Computed values

r²SCAN+rVV10 gives CaAg₂SiS₄ [I222] a calculated electronic band gap of 0.85 eV. DFT (r2SCAN) gives Pr(SO₄)Cl [P2₁/c] an effective hole mass parallel to a of 0.91 m_0, a hole effective mass perpendicular to the ab plane of 8.6 m_0 and a mh* along b of 8.9 m_0. DFT (r2SCAN) gives ErAu [Pm3̄m] an E_form of -0.97 eV atom⁻¹. hybrid DFT (HSE06) gives substitutional Mg on the Ga site adjacent to substitutional Ca on the Ga site (MgGa–CaGa) in β-gallium oxide [C2/m] an association energy (EF at midgap, energy released on pairing) of -0.46 eV, an association energy (EF at the CBM, energy released on pairing) of -0.46 eV and an association energy (neutral defects, energy released on pairing) of 0.18 eV. DFT-PBEsol gives Sc2CuAgSn2S6 [Cm] (+2% uniaxial strain along [100]) a lowest optical phonon frequency at Γ (imaginary shown as negative) of 33.72 cm⁻¹. vdW-DF-cx gives EuPO4 [P21/c] an E_form of -2.83 eV atom⁻¹. In experiments on it, the formation enthalpy is -1870 kJ/mol (powder, 298 K, oxide melt solution calorimetry). r²SCAN+rVV10 predicts that monolayer MoTe2 on Cr(100) (remark: the sheet didn't stay whole) has an unrelaxed work of separation W_sep of 1.903 J/m^2, a monolayer–substrate separation of 2.361 Å, a WF of the contact of 4.138 eV and a change in E_vac after adding the 2D layer of 0.156 eV. DFT (r2SCAN) gives KBa₇Ir₄Ta₄O₂₄ [P4̄3m] a volume per atom of 13.2 Å3/atom. PET-OMAD-S (machine-learned potential) gives the (010) surface of Zr4Zn2S [C2/m] (9.4 Å film) a γ_surf of 1.73 J/m^2. DFT (r2SCAN) gives La₄CuGe₃ [Pmm2] an average Bader volume of La of 26.3 Å³, an average Bader volume of Cu of 24.0 Å³ and an average Bader volume of Ge of 28.6 Å³. DFT (r2SCAN) predicts that KNa3WO5 [C2/m] has a frequency of the strongest IR mode of 581 cm⁻¹, an IIR of the strongest band of 980 km/mol, a total intensity of the IR-active modes of 4491 km/mol and a highest LO frequency of the IR-active modes of 858 cm⁻¹. DFT (r2SCAN) predicts that MgLuAlO4 [Imma] (+1% uniaxial strain along [010]) has a volume per atom of 11.6 Å3/atom. DFT (r2SCAN) predicts that a neutral Fe vacancy in Fe3Ni4Ga [I4/mmm] has a ΔM_tot per vacancy of -3.17 μ_B. r²SCAN+U predicts that FeAu₂RhO₄ [R3̄m] (remark: with spin-orbit coupling) has a decomposition energy (negative if stable) of 48 meV/atom. DFT (r2SCAN) gives HfRhIrIn [I4̄m2] a hafnium 5d occupation number per atom of 2.9, a centroid of the occupied Hf 5d PDOS (EF = 0) of -3.34 eV, a rhodium 4d occupation number per atom of 8.4, a centroid of the occupied Rh 4d PDOS (EF = 0) of -2.87 eV, an iridium 5d occupation number per atom of 8.0 and a centroid of the occupied Ir 5d PDOS (EF = 0) of -3.09 eV. HSEsol gives Rh₂Sb [Fm3̄m] a D(E) averaged from about 0.2 eV below to about 0.2 eV above EF of 0.319 states/eV per atom and a Fermi-surface average of vF of 9.579 10⁵ m/s. DFT (r2SCAN) predicts that Fe₁₃Ir₃ [P4/mmm] has a density of states at the Fermi energy including spin-orbit interaction of 0.40 per eV per atom and a cohesive energy with SOC of 5.07 eV atom⁻¹. DFT (r2SCAN) predicts that Ti2MnAl3 [P63/mmc] has an average Ti Bader charge of 1.05 e, an average Mn Bader charge of -1.70 e and an average Al Bader charge of -0.13 e. r²SCAN+rVV10 gives NH₄Li(NH₃)₄PNH₂S₃·NH₃ [P1̄] a phosphorus 3p occupation number per atom of 1.7, a centroid of the occupied P 3p PDOS (E_VBM = 0) of -4.68 eV, a nitrogen 2p occupation number per atom of 4.3, a centroid of the occupied N 2p PDOS (E_VBM = 0) of -5.45 eV, a hydrogen 1s occupation number per atom of 0.5 and a centroid of the occupied H 1s PDOS (E_VBM = 0) of -7.06 eV. r²SCAN+rVV10 gives Na3Y2ScSe6 [C2/m] (remark: without LO-TO splitting) a highest-frequency Γ mode without LO–TO splitting of 248 cm⁻¹. SevenNet-0 (machine-learned potential) gives MgY₂ [I4/mmm] (at the lattice parameters of MgLa₂) (remark: doubtful: it relaxed to a cell whose proportions differ from the given one's by over 8%) a bulk modulus of 29 GPa. mBJ predicts that ordered Cd₀.₄Zn₀.₆O [R3m] (at the lattice parameters of Mg₂Zn₃O₅) has a calculated electronic band gap of 1.52 eV. When Cd0.4Zn0.6O (alloy, wurtzite, P63mc) is measured, the optical gap is 2.95 eV (direct, electrodeposited polycrystalline film, optical transmission). DFT-PBEsol predicts that a neutral As-on-Al antisite defect (AsAl) (site 1 of 3) in Ga₄Al₃As₆Sb [Cm] (supercell of 56 atoms) (remark: doubtful) has a total spin moment ms of the cell of 0.133 μ_B and a largest single-site spin moment (m_max) of 0.014 μ_B. DFT-PBEsol gives Hf₃Co₆AlIn₂ [Immm] an E_form of -0.40 eV atom⁻¹. r²SCAN+rVV10 gives RbAuPo [P6₃/mmc] a G of 14 GPa and a Young's modulus of elasticity of 37 GPa. DFT (r2SCAN) gives Ta₂FePd [P4/mmm] a saturation magnetization of 0.24 T and a spin polarization at the Fermi level of 37 %. DFT (r2SCAN) predicts that Sr₂RhRuO₈ [P1] has a calculated direct band gap of 0.40 eV. DFT (r2SCAN) gives Ga8In4AsPSb10 [Cm] a calculated electronic band gap of 0.00 eV. r²SCAN+rVV10 predicts that La₂MgS₄ [Pnma] has a stiffness coefficient c11 of 61.9 GPa, a stiffness coefficient c12 of 47.2 GPa, a stiffness coefficient c13 of 43.5 GPa, a stiffness coefficient c22 of 90.8 GPa, a stiffness coefficient c23 of 49.7 GPa and a stiffness coefficient c33 of 94.9 GPa. DFT (r2SCAN) gives Ca₂RuCu₃O₆ [C2/m] (at the lattice parameters of Ca₂RuAg₃O₆) a D(E) averaged from about 0.4 eV below to about 0.4 eV above EF of 0.637 states/eV per atom. DFT (r2SCAN) predicts that KNaPb₂Br₆ [R3] (+0.8% uniaxial strain parallel to [11̄00]) has an ε(0) of 18.7. r²SCAN+rVV10 predicts that KTlCeBr₆ [P4₂nm] has a hull distance of 63 meV/atom, a cohesion energy of 3.44 eV atom⁻¹, a crystallographic density Dx of 3.97 g/cc and a spin-orbit-corrected formation energy per atom of -1.591 eV atom⁻¹.